Within r2SCAN+rVV10, a film of Fm-3m cesium fluoride (100) on Fd-3m silicon(100) is found to have a shortest nearest-neighbour distance across the interface of 1.70 Å and an interface dipole (ID) of -2.32 eV.
Within r2SCAN, tetragonal Zr2Si2SeS in P4mm is found to have a mean imaginary part of the interband dielectric function from 800 to 2500 nm of 18.
rhombohedral aluminum hafnium nitride Al2HfN2 in R-3m (fixed Sc2HfN2 cell) was studied in LDA, where its mean density of states in a window of roughly ±0.2 eV centred on EF equals 0.259 states/eV per atom.
orthorhombic strontium vanadium oxide SrV2O5 in Pmmn (at T = 600 K) was studied in r2SCAN+U, where its frequency below which phonons contribute 50% of κL in 100 nm grains equals 89 cm-1 and its frequency below which phonons contribute 90% of κL in 100 nm grains equals 539 cm-1.
Within LDA, tetragonal terbium vanadium oxide TbVO4 in I41/amd is found to have an atomic volume of 13 Å³ per atom. In the lab, it shows a volume of 13.44 Å³/atom (diffraction).
BaHfGeO5 in C2/c was studied in r2SCAN, where its CBM effective mass equals 0.48 m0.
triclinic N4H14S2O8 in P-1 was studied in HSE06, where its calculated band gap Eg equals 7.4 eV.
orthorhombic La2Pt3Ga5 intermetallic in Ibam was studied in r2SCAN, where its resistivity–mean free path product along the worst axis equals 32.7 ×10⁻¹⁶ Ω m².
orthorhombic MnFePtNi5 intermetallic in Amm2 was studied in PBEsol, where its frequency of the lowest Γ-point optical mode (negative values denote imaginary frequencies) equals 127.8 cm-1.
the iridium(001)–rock salt-type barium oxide (001) interface was studied in r2SCAN+rVV10 with HSE06 band edges, where its Schottky barrier height for electrons equals 1.90 eV.
monoclinic chromium vanadium selenide CrVSe3 in P21/m was studied in r2SCAN, where its spacing between the uppermost valence band and the next one of like spin equals 0.29 eV.
tetragonal spinel Cr2FeO4 was studied in r2SCAN+U, where its density equals 5.02 g/cm^3 and its energy relative to the most stable decomposition products equals -50 meV per atom. Experimentally, Cr2FeO4 (chromite, spinel, Fd-3m) has a density of 5.09 g/cm³ (X-ray density).
triclinic C6H9IS3 in P-1 was studied in r2SCAN+rVV10, where its elastic stiffness C24 equals 0.3 GPa, its elastic stiffness C25 equals -1.2 GPa, its elastic stiffness C26 equals 0.4 GPa, its elastic stiffness C34 equals 4.5 GPa, its elastic stiffness C35 equals 0.0 GPa and its elastic stiffness C36 equals -2.4 GPa.
hexagonal potassium manganese selenide K6MnSe4 in P63mc (at T = 300 K) was studied in r2SCAN+rVV10, where its frequency below which phonons contribute 50% of κL in 100 nm grains equals 37 cm-1 and its frequency below which phonons contribute 90% of κL in 100 nm grains equals 97 cm-1.
A disordered solid solution of MoxV1−xSi2 (x = 0.762) in P6222 was studied in r2SCAN, where its mean nearest-neighbor Mo–Si bond distance equals 2.61 Å and its mean nearest-neighbor V–Si bond distance equals 2.58 Å.
Within r2SCAN with HSE06 band edges, substitutional silicon on the gallium site in luzonite-type Ga3InP4 (growth conditions giving the lowest defect formation energy) is found to have a defect formation energy E^f for a mid-gap Fermi level of 0.24 eV.